Calculated properties

crystal  space group  system  theory  remark  result  experimental value
gamma′-TiCo3  -  uniaxially strained by +1.6% along [111]  CHGNet 0.3.0 (machine-learned potential)  -  volume 11.7 Å³/atom  unstrained TiCo3 (Pm-3m): volume 11.38 Å³/atom (diffraction)
RbNi(CN)2Cl  I4/mmm  -  r2SCAN meta-GGA  -  electrons per atom (filled shells, N 2p) 3.7; band centre from the valence band top (filled shells, N 2p) -4.64 eV; electrons per atom (filled shells, Cl 3p) 5.7; band centre from the valence band top (filled shells, Cl 3p) -2.07 eV  -
monoclinic Sc2Mo4Ni3C3  C2/c, monoclinic  -  r2SCAN meta-GGA  -  plasma frequency 2.21 eV; rms Fermi velocity 1.91 ×10⁵ m/s; resistivity times mean free path 20.6 ×10⁻¹⁶ Ω m²; lowest plasma frequency 1.95 eV; highest plasma frequency 2.38 eV; resistivity times mean free path along best axis 18.0 ×10⁻¹⁶ Ω m²  -
antiperovskite Sc3AlC  Pm-3m  electrons  HSE06 + SOC  -  Seebeck coefficient at 300 K (doping 1e+18 per cm³) -30 μV/K; Seebeck coefficient at 300 K (doping 1e+19 per cm³) -31 μV/K; Seebeck coefficient at 300 K (doping 1e+20 per cm³) -35 μV/K; Seebeck coefficient at 300 K (doping 1e+21 per cm³) -21 μV/K  -
CrFeIr  P-6m2  -  r2SCAN meta-GGA  -  mean Bader charge (Cr) 0.78 e; mean Bader charge (Fe) 0.35 e; mean Bader charge (Ir) -1.13 e  -
Al3SiBC4  R3m  -  r2SCAN meta-GGA  -  shear modulus 73 GPa; Young's modulus 191 GPa  -
Ni8GeSi2  Immm  -  r2SCAN meta-GGA  -  mean Bader basin volume (Ni) 11.0 Å³; mean Bader basin volume (Ge) 12.4 Å³; mean Bader basin volume (Si) 10.5 Å³  -
Rb4LaCe3S8  R-3m  -  r²SCAN+rVV10 shifted to the HSE06 gap  -  onset of direct absorption at 1 per μm 3.04 eV; computed onset above band gap 0.04 eV; onset of direct absorption at 10 per μm 5.39 eV; direct absorption at 589 nm 0.00 per μm; efficiency of an ideal solar cell 0.5 μm thick by direct absorption 3.5 %  -
Lu2O3(110) with a ZnTe(110) overlayer  -  -  r²SCAN+rVV10 with HSE06 band edges  -  valence offset (film less substrate) 2.43 eV; conduction offset (film less substrate) -1.25 eV  -
Y2Ti2Ge2C  I4/mmm  -  r2SCAN meta-GGA  -  field gradient Vzz (Ge) -0.71 ×10²¹ V/m²; field gradient's asymmetry (Ge) 0.00; quadrupole coupling size (Ge) 3.35 MHz; highest NQR line (Ge) 0.559 MHz; field gradient Vzz (C) 1.34 ×10²¹ V/m²; field gradient's asymmetry (C) 0.00  -
monoclinic Cd2Zn2TeSe3  C2, monoclinic  -  r²SCAN+rVV10  -  formation energy -0.70 eV/atom  -
glassy As13Ge17Se43Te27  -  -  r²SCAN with HSE06's shift  a learned potential made the glass  refractive index at 1550 nm 3.040  -